Simulation summary

| crystal | symmetry | system | theory | result | measured |
|---|---|---|---|---|---|
| SiGe | R-3m | - | DFT-PBEsol | lowest optical phonon frequency at Γ (imaginary shown as negative) 83.08 cm⁻¹; mean linear expansion coefficient α at 300 K 4.459 ppm/°C; in-plane (⊥ c) coefficient of linear thermal expansion at 300 K 4.285 ppm/°C; CTE ∥ c at 300 K 4.809 ppm/°C; macroscopic Grüneisen parameter at 300 K 0.645; isobaric heat capacity at 300 K 43.36 J/(mol K) | - |
| BiSbBr2 | C2/m | - | r2SCAN+D4, harmonic | ω_upper/ω_lower of the lowest phonon gap (r2SCAN, 1 if none) 1; E_ZPE (r2SCAN) 17.4 meV per atom; entropy of lattice vibrations at 298 K at the r2SCAN level 195.6 J/(mol K); r²SCAN-calculated harmonic lattice heat capacity Cv at 298 K 97.6 J/(mol K) | - |
| delafossite CuScO2 | R-3m | - | DFT-PBEsol | macroscopic Grüneisen parameter at 300 K 0.353; isobaric heat capacity at 300 K 78.80 J/(mol K); absolute entropy at 298.15 K 89.68 J/(mol K) | - |
| PtHg2 | P4/mmm | - | DFT-PBEsol | absolute entropy at 298.15 K 151.50 J/(mol K) | - |
| rock-salt TlCl | Fm-3m | - | DFT-PBEsol | mean linear expansion coefficient α at 300 K 34.29 ppm/°C; macroscopic Grüneisen parameter at 300 K 1.889; isobaric heat capacity at 300 K 52.12 J/(mol K); absolute entropy at 298.15 K 111.50 J/(mol K) | TlCl (CsCl type (B2), Pm-3m): heat capacity = 50.92 J/(mol K) (298 K); TlCl (Pm-3m): linear thermal expansion coefficient = 53 10⁻⁶/K (293 to 333 K), Grüneisen parameter = 2.3 (298 K), standard entropy = 111.2 J/(mol K) (298 K) |
| AgIO3 | P212121 | - | PBEsol, quasi-harmonic to first order, at constant pressure, with the electrons' part, if any | heat capacity at constant pressure at 300 K by PBEsol 107.0 J/(mol K) | AgIO3 (Pca21): heat capacity = 102.9 J/(mol K) (single crystal, 298 K) |
| LiAlSn2As4 | I-4 | - | r2SCAN+rVV10, harmonic, at constant volume | r²SCAN-calculated harmonic lattice heat capacity Cv at 298 K 180.8 J/(mol K) | - |
| YAl2Ge2 | P-3m1 | element: Ge | PBEsol, harmonic, at constant volume | isochoric heat capacity at T = 298 K from harmonic lattice dynamics (DFT-PBEsol) 115.0 J/(mol K) | - |
| RhAl3 | P-6m2 | - | PET-OMAD-S (machine-learned potential) | lowest optical phonon frequency at Γ (imaginary shown as negative) 115.5 cm⁻¹; mean linear expansion coefficient α at 300 K 15.95 ppm/°C; in-plane (⊥ c) coefficient of linear thermal expansion at 300 K 17.35 ppm/°C; CTE ∥ c at 300 K 13.15 ppm/°C; macroscopic Grüneisen parameter at 300 K 1.838; isobaric heat capacity at 300 K 92.76 J/(mol K) | - |
| FeAsS | P21/c | - | PET-OMAD-S (machine-learned potential) | lowest optical phonon frequency at Γ (imaginary shown as negative) 139.7 cm⁻¹; mean linear expansion coefficient α at 300 K 7.433 ppm/°C; macroscopic Grüneisen parameter at 300 K 1.302; isobaric heat capacity at 300 K 64.44 J/(mol K); absolute entropy at 298.15 K 63.30 J/(mol K) | linear thermal expansion coefficient = 10.3 10⁻⁶/K (300 to 673 K, in situ synchrotron X-ray diffraction), heat capacity = 68.44 J/(mol K) (arsenopyrite, 298 K), standard entropy = 68.5 J/(mol K) (arsenopyrite, 298 K) |
| TaO2(ClO2) | P21 | - | a learned potential, harmonic, at constant volume, on a structure that the potential relaxed and DFT didn't | MLIP harmonic CV(298 K) 112.8 J/(mol K) | - |
| NaLuO2 | I41/amd | - | PBEsol, harmonic | upper bound over lower bound of the lowest phononic bandgap from DFT-PBEsol (taken as 1 without a gap) 1.03; phonon zero-point energy (ZPE) with the PBEsol functional 53.1 meV per atom; S_vib (298 K, PBEsol) 92.8 J/(mol K); isochoric heat capacity at T = 298 K from harmonic lattice dynamics (DFT-PBEsol) 83.6 J/(mol K) | - |
| fcc Ir | - | at 8 GPa | PET-OMAD-S (machine-learned potential) | mean linear expansion coefficient α at 300 K 5.264 ppm/°C; macroscopic Grüneisen parameter at 300 K 2.310; isobaric heat capacity at 300 K 24.03 J/(mol K); absolute entropy at 298.15 K 33.12 J/(mol K) | Ir (Fm-3m) at ambient pressure: Grüneisen parameter = 1.97; Ir (fcc, Fm-3m) at ambient pressure: linear thermal expansion coefficient = 6.84 10⁻⁶/K, heat capacity = 25 J/(mol K) (298 K), standard entropy = 8.48 cal/(mol K) (298 K) |
| MgTi3B8 | P6/mmm | - | DFT-PBEsol | mean linear expansion coefficient α at 300 K 5.309 ppm/°C; macroscopic Grüneisen parameter at 300 K 1.284; isobaric heat capacity at 300 K 178.8 J/(mol K); absolute entropy at 298.15 K 114.61 J/(mol K) | - |
| Li3CoF6 | Pna21 | - | harmonic phonons (r2SCAN+U, with PBEsol+U's Born charges) | upper limit over lower limit of the lowest-frequency gap in the r2SCAN+U phonon spectrum (set to 1 without a gap) 1; vibrational zero-point energy at the r2SCAN+U level 57.6 meV per atom; S_vib (298 K, r2SCAN+U) 205 J/(mol K); CV at 298 K (harmonic, r²SCAN+U) 204 J/(mol K) | - |
| LuHf2B6 | R-3m | - | PET-OMAD-S (machine-learned potential) | mean linear expansion coefficient α at 300 K 5.816 ppm/°C; macroscopic Grüneisen parameter at 300 K 1.540; isobaric heat capacity at 300 K 154.98 J/(mol K); absolute entropy at 298.15 K 144.27 J/(mol K) | - |
| PtS | P42/mmc | - | PET-OMAD-S (machine-learned potential) | mean linear expansion coefficient α at 300 K 7.598 ppm/°C; macroscopic Grüneisen parameter at 300 K 1.423; isobaric heat capacity at 300 K 44.06 J/(mol K); absolute entropy at 298.15 K 59.70 J/(mol K) | heat capacity = 10.37 cal/(mol K) (298 K), standard entropy = 55.1 J/(mol K) (cooperite, 298.15 K) |
| Bi4AlB11S24 | P1 | - | a learned potential, harmonic, on a structure that the potential relaxed and DFT didn't | upper edge divided by lower edge of the lowest-frequency gap in the phonon spectrum computed with a machine-learning force field (1 without a gap) 1.04; EZP (ML potential) 65.4 meV per atom; vibrational contribution to the entropy at T = 298 K (ML potential) 1028 J/(mol K) | - |
| Li3FeMoO5 | P1 | - | harmonic phonons (r2SCAN, with PBEsol+U's Born charges) | entropy of lattice vibrations at 298 K at the r2SCAN level 157 J/(mol K); minimum r2SCAN phonon frequency at cell-doubling zone-boundary points (negative if imaginary) 79 cm⁻¹; r2SCAN wavenumber of the highest optical mode at Γ excluding the non-analytical term 713 cm⁻¹; r²SCAN mean phonon frequency 380 cm⁻¹; E_ZPE (r2SCAN) 70.6 meV per atom; wavenumber of the largest imaginary mode at the r²SCAN level (written as negative, 0 if absent) 0 cm⁻¹ | - |
| BaPbCl4 | Pmc21 | - | a learned potential, harmonic, at constant volume, on a structure that the potential relaxed and DFT didn't | MLIP harmonic CV(298 K) 144.6 J/(mol K) | - |
| BAlP2 | P3m1 | - | DFT-PBEsol | lowest optical phonon frequency at Γ (imaginary shown as negative) 118.5 cm⁻¹; mean linear expansion coefficient α at 300 K 3.181 ppm/°C; in-plane (⊥ c) coefficient of linear thermal expansion at 300 K 4.247 ppm/°C; CTE ∥ c at 300 K 1.048 ppm/°C; macroscopic Grüneisen parameter at 300 K 0.517; isobaric heat capacity at 300 K 74.68 J/(mol K) | - |
| K2Pt | Fm-3m | - | DFT-PBEsol | lowest optical phonon frequency at Γ (imaginary shown as negative) 93.15 cm⁻¹; mean linear expansion coefficient α at 300 K 27.93 ppm/°C; macroscopic Grüneisen parameter at 300 K 1.211; isobaric heat capacity at 300 K 75.87 J/(mol K); absolute entropy at 298.15 K 149.67 J/(mol K) | - |
| PbSb2O6-type SrSb2O6 | P-31m | - | PBEsol, quasi-harmonic to first order, at constant pressure | heat capacity at constant pressure at 300 K by PBEsol 171.0 J/(mol K) | - |
| CrO2 | Pnma | - | PBEsol+DMFT at 600 K, paramagnetic | correlation-induced mass enhancement calculated with DMFT 4.8; DMFT electronic specific heat coefficient per formula unit 30.2 mJ/(mol K²); maximum instantaneous local moment along a single axis (DMFT) 2.35 Bohr magnetons; largest long-time local moment (z component, paramagnetic DMFT) 1.9 Bohr magnetons; DMFT-calculated electronic gap of the paramagnet 0.0 eV | CrO2 (P42/mnm): Sommerfeld coefficient = 2.499 mJ/(mol K²) (fit including T^3/2 magnon term, specific heat) |
| TiRh9 | P4/m | - | PBEsol, quasi-harmonic to first order, at constant pressure, with the electrons' part, if any | heat capacity at constant pressure at 300 K by PBEsol 247 J/(mol K) | - |
| LaN | P63mc | - | PET-OMat, harmonic, at constant volume, on a structure that the potential relaxed and DFT didn't | MLIP harmonic CV(298 K) 43.8 J/(mol K) | LaN (Fm-3m): heat capacity = 11.487 cal/(mol K) (293 K) |
| Ga2AlN3 | P3m1 | - | DFT-PBEsol | absolute entropy at 298.15 K 86.40 J/(mol K) | - |
| PmTiSbO6 | P312 | - | PBEsol, quasi-harmonic to first order, at constant pressure, with the electrons' part, if any | heat capacity at constant pressure at 300 K by PBEsol 171.9 J/(mol K) | - |
| SrCoGe2O6 | R3 | - | PET-OMat, harmonic, at constant volume, on a structure that the potential relaxed and DFT didn't | MLIP harmonic CV(298 K) 193 J/(mol K) | - |
| AuGaO2 | P63/mmc | - | DFT-PBEsol | absolute entropy at 298.15 K 93.52 J/(mol K) | - |
| zinc-blende GaP | - | at 4 GPa | DFT-PBEsol | mean linear expansion coefficient α at 300 K 3.402 ppm/°C; isobaric heat capacity at 300 K 43.10 J/(mol K); absolute entropy at 298.15 K 51.40 J/(mol K) | GaP (F-43m) at ambient pressure: heat capacity = 44.4 J/(mol K) (298 K); GaP (cubic, F-43m) at ambient pressure: linear thermal expansion coefficient = 4.65 10⁻⁶/K; GaP (sphalerite, F-43m) at ambient pressure: standard entropy = 12.9 cal/(mol K) (298 K, from cell with black phosphorus, emf) |
| SmRuGe | Pnma | - | PBEsol, harmonic | S_vib (298 K, PBEsol) 108.6 J/(mol K); min ωph(q) over cell-doubling q (PBEsol, < 0 if imaginary) 53 cm⁻¹; highest Γ-point phonon frequency without LO-TO splitting (PBEsol) 235 cm⁻¹; average phonon frequency (PBEsol) 145 cm⁻¹; phonon zero-point energy (ZPE) with the PBEsol functional 26.9 meV per atom; upper bound over lower bound of the lowest phononic bandgap from DFT-PBEsol (taken as 1 without a gap) 1.04 | - |